Benchmark for CeCo3B2 (P6/mmm)

### Debye temperature
| source | value | notes |
|---|---|---|
| revPBE | 537 K | calculated |
| rev-vdW-DF2 | 548 K | calculated |
| r²SCAN+rVV10 | 576 K | calculated |
| revTPSS | 575 K | calculated |
| LDA | 568 K | calculated |
| PBEsol | 562 K | calculated |
| r²SCAN | 568 K | calculated |
| BEEF-vdW | 540 K | calculated |
| PBE+D3 | 563 K | calculated |
| vdW-DF3-opt2 | 551 K | calculated |
| RPBE | 535 K | calculated |
| r²SCAN+D4 | 576 K | calculated |
| HSE06 | 537 K | calculated |
| PBE | 544 K | calculated |
| lab | 278 K | calorimetric, specific heat |
| lab | 505 K | calorimetric, T^3 term of low-temperature specific heat |

### Volume
| source | value | notes |
|---|---|---|
| AM05 | 10.62 Å³/atom | calculated |
| revPBE+D3 | 10.63 Å³/atom | calculated |
| PBE | 11.05 Å³/atom | calculated |
| PBE+D3 | 10.74 Å³/atom | calculated |
| PBEsol | 10.65 Å³/atom | calculated |
| HSE06+D3 | 10.85 Å³/atom | calculated |
| optB88-vdW | 11.09 Å³/atom | calculated |
| BLYP | 11.57 Å³/atom | calculated |
| PBE0 | 11.59 Å³/atom | calculated |
| vdW-DF2 | 11.85 Å³/atom | calculated |
| HSE06 | 11.66 Å³/atom | calculated |
| r²SCAN | 10.98 Å³/atom | calculated |
| rev-vdW-DF2 | 10.91 Å³/atom | calculated |
| LDA | 10.4 Å³/atom | calculated |
| lab | 11.23 Å³/atom | diffraction |